Simulation summary

Q: What does PET-OMAD-S (machine-learned potential) give for MgSe (space group Pmmn)?
A: The lowest zone-center optical phonon frequency (negative if imaginary) is 35.09 cm^-1, the directionally averaged linear coefficient of thermal expansion (CTE) at room temperature is 0.439 10⁻⁶/K, the Grüneisen parameter at room temperature is 0.029, the constant-pressure heat capacity at room temperature is 46.14 J/(mol K) and the entropy at 298.15 K is 69.72 J/(mol K).
In the lab, MgSe (phase not stated) shows a standard entropy of 62.8 J/(mol K) (298 K). In the lab, MgSe (rock salt, Fm-3m) shows a heat capacity of 47.98 J/(mol K) (298 K).

Task: estimate the r2SCAN result for Pt7Ti (space group I4/mmm, tetragonal).
Answer: energy above the convex hull 26 meV atom⁻¹, energy of cohesion 6.06 eV/atom, electronic DOS g(EF) 0.86 per eV per atom, bare linear specific-heat coefficient γb 16.32 mJ/(mol K²), ρ 19.32 g/cm3 and heat of formation with spin-orbit effects included -0.489 eV/atom

Q: What does r2SCAN give for Zr4MoC5 (space group R-3m)?
A: The energy above the convex hull is 53 meV atom⁻¹, the energy of cohesion is 7.43 eV/atom, the electronic DOS g(EF) is 0.24 per eV per atom, the bare linear specific-heat coefficient γb is 5.6 mJ/(mol K²) and the ρ is 6.96 g/cm3.

Task: estimate the r2SCAN result for PtNi8P2 (space group Cm, monoclinic).
Answer: energy above the convex hull 107 meV atom⁻¹, energy of cohesion 4.76 eV/atom, electronic DOS g(EF) 0.78 per eV per atom, bare linear specific-heat coefficient γb 20.2 mJ/(mol K²), ρ 9.74 g/cm3 and heat of formation with spin-orbit effects included -0.241 eV/atom

Task: estimate the r2SCAN result for Fe2Pt9Au (space group P4/mmm).
Answer: energy above the convex hull 23 meV atom⁻¹, energy of cohesion 5.52 eV/atom, electronic DOS g(EF) 0.72 per eV per atom, bare linear specific-heat coefficient γb 20.3 mJ/(mol K²), ρ 18.97 g/cm3 and heat of formation with spin-orbit effects included -0.180 eV/atom

Task: estimate the PBEsol+DMFT result for SnVS3Se (space group Pm, monoclinic) (fixed TaSnS3Se cell).
Answer: electronic specific-heat coefficient γ 26.304 mJ/(mol K²)

Q: What does r2SCAN give for Rh5Y2B4 (space group Fmmm, orthorhombic)?
A: The energy above the convex hull is 0.0 meV atom⁻¹, the energy of cohesion is 6.26 eV/atom, the electronic DOS g(EF) is 0.34 per eV per atom, the bare linear specific-heat coefficient γb is 8.7 mJ/(mol K²) and the ρ is 8.23 g/cm3.

Task: estimate the PBEsol+DMFT result for RuB2 (ruthenium diboride) (space group Pmmn, orthorhombic) (-0.5% biaxial strain parallel to (100)).
Answer: electronic specific-heat coefficient γ 1.539 mJ/(mol K²)
Experimentally, RuB2 (Pmmn) has a Sommerfeld coefficient of 1.65 mJ/(mol K²) (from 0.085 to 3 K, from the heat capacity, on a polycrystal).